Simulation summary

compound & space group & case & method & result & experimental value \\
\hline
rhombohedral AgSbF6 & R-3 & - & r²SCAN & constant-volume specific heat (Cv, 298 K) 0.484 J/(g K) & - \\
monoclinic CdBe4Te5 & C2 & H interstitial (H_i) & r2SCAN+rVV10, against HSE06's band edges & energy separation between the deepest defect level and the nearest band edge 0.76 eV; EC − ED 1.90 eV; acceptor level position above Ev 0.76 eV; formation energy of H_i⁺ at the VBM 1.33 eV & - \\
orthorhombic ScNiSi3 & Cmmm & - & r²SCAN & ΔEf -0.64 eV atom⁻¹ & - \\
monoclinic Bi2MgPtO6 & P21/c & - & r²SCAN & shear modulus G 62.5 GPa; elastic modulus 156 GPa; Poisson ratio (ν) 0.25; D_calc 9.68 g/cm³; B 103 GPa; A^U 0.20 & - \\
tetragonal Ti2Pt2Ag & P4/mbm & - & r²SCAN & real dielectric function ε1(633 nm) 1.8; imaginary part of the relative permittivity at 633 nm 22 & - \\
hexagonal SnZnS2 & P63mc & 2D sheet, 3L & r2SCAN+rVV10 & cleaving energy 1.06 J/m² & - \\
monoclinic SrTi(AsO4)2 & C2/m & conduction electrons & r2SCAN+SOC & (PF/τ)_max (300 K) 7.7 ×10¹⁰ W/(m K² s); (PF/τ)_max (600 K) 14 ×10¹⁰ W/(m K² s); (PF/τ)_max (900 K) 19 ×10¹⁰ W/(m K² s) & - \\
molybdenite (MoS2) & P63/mmc & (0001) surface, outermost layer S, subsurface Mo, from the bulk band edges & HSE & surface IP 5.70 eV & MoS2 (2H monolayer, P63/mmc): surface ionisation energy 6.02 eV (monolayer, UPS) \\